Laboratory data

compound	volume of the conventional unit cell (experimental) [Å³]
Bi3BrO4 (Pnna, Z = 4, diffraction)	615.5
SrO2 (tetragonal CaC2 type, I4/mmm, 6 atoms per cell)	84.18
NdNi5Sn (P63/mmc, 28 atoms per cell, 14.8 K, neutron powder diffraction)	412.6
TbFe2Al10 (Cmcm, 52 atoms per cell, 1.5 K, neutron powder diffraction)	811.9